Q: What does CHGNet 0.3.0+D3(BJ) (machine-learned potential) give for Sn₂S₃Se (P1̄, #2) (ε_biax = +0.8% in the (100) plane)?
A: The lowest optical phonon frequency at Γ (imaginary shown as negative) is 51.69 cm⁻¹.

Task: estimate the r²SCAN+rVV10 result for AlK₂RbP₂ (Ibam, #72).
Answer: average Bader volume per Rb atom 29.4 Å3, average Bader volume per K atom 24.9 Å3, average Bader volume per Al atom 7.0 Å3 and average Bader volume per P atom 45.9 Å3

Q: What does r²SCAN+rVV10 give for GaSiAsS (P3m1, #156)?
A: The average Bader volume per Ga atom is 15.0 Å3, the average Bader volume per Si atom is 15.9 Å3, the average Bader volume per As atom is 30.4 Å3 and the average Bader volume per S atom is 28.4 Å3.

Task: estimate the HSE06 + SOC result for mobile holes (h⁺) in SrTeSe₂ (Pm, #6).
Answer: (PF/τ)_max (300 K, abs(S) ≥ 100 μV/K) 4.5 ×10¹⁰ W/(m K² s)

Task: estimate the r2SCAN result for the (011) surface of La3Y2Mg3 (Immm) (ending in half a plane of Mg over La and Y).
Answer: direction-averaged surface stress (tensile positive) 0.6 N/m

Q: What does r2SCAN give for ZnNiSc₂ (P4/mmm, #123)?
A: The g(E_F) is 0.68 per eV per atom.

Q: What does r2SCAN give for NiCo₃Ti₆ (P2₁/m, #11)?
A: The calculated band gap is 0.00 eV.

Q: What does r2SCAN give for the 119Sn Mössbauer spectrum of Ca2NiPdSn4 (Amm2)?
A: The site-averaged isomer shift δ_IS (CaSnO₃ or SnO₂ reference) is 2.06 mm/s.

Q: What does r²SCAN+rVV10 give for AuK₃Se₂ (R3̄c, #167)?
A: The bulk modulus is 21 GPa.

Q: What does PBEsol give for the (1 0 1̄) surface plane of Ga₃Ca₃Li (C2/m, #12)?
A: The surface energy per unit area is 0.69 J m⁻².

Task: estimate the r²SCAN + SOC result for conduction electrons in triclinic Mg₂B₂O₅.
Answer: largest ratio of power factor to scattering time at room temperature 3.0 ×10¹⁰ W/(m K² s), largest ratio of power factor to scattering time at 600 K 8.3 ×10¹⁰ W/(m K² s) and largest ratio of power factor to scattering time at 900 K 15 ×10¹⁰ W/(m K² s)

Experiment gives Bi4Si3O12 (I-43d) a refractive index of 2.05 (at 589 nm).
Task: estimate the r²SCAN shifted to the HSE06 gap + SOC result for Bi4Si3O12 (I-43d).
Answer: static refractive index n(0) 1.99, clamped-ion dielectric permittivity ε(∞) 3.98, n at 589 nm 2.05, V-number 27, photon energy hν at the 1 per micron onset of direct absorption 4.79 eV and calculated offset of the absorption onset above the band gap 0.07 eV

Q: What does BLYP give for B19 TiPt (Pmma)?
A: The heat of formation is -0.95 eV per atom.

Q: What does r2SCAN give for Ir₁₉Ca₅P₁₂ (P6̄2m, #189)?
A: The bulk modulus is 218 GPa.

Task: estimate the r2SCAN result for URa₂Na₂O₂S₄ (P1̄, #2).
Answer: electron DOS effective mass 24 m_0, effective conduction band density of states (300 K) 2.9e+21 per cm³, gap to the next-higher conduction band 0.23 eV, hole mass 3.8 m_0, density-of-states mass m_d* for holes 4.9 m_0 and valence band effective density of states N_v at room temperature 2.8e+20 per cm³

Task: estimate the r²SCAN+rVV10 result for PbLiCsCl₆ (P312, #149).
Answer: energy above the ground-state hull 66 meV atom⁻¹, cohesive energy 3.00 eV per atom, density 3.20 g/cm³ and formation energy with SOC -1.493 eV per atom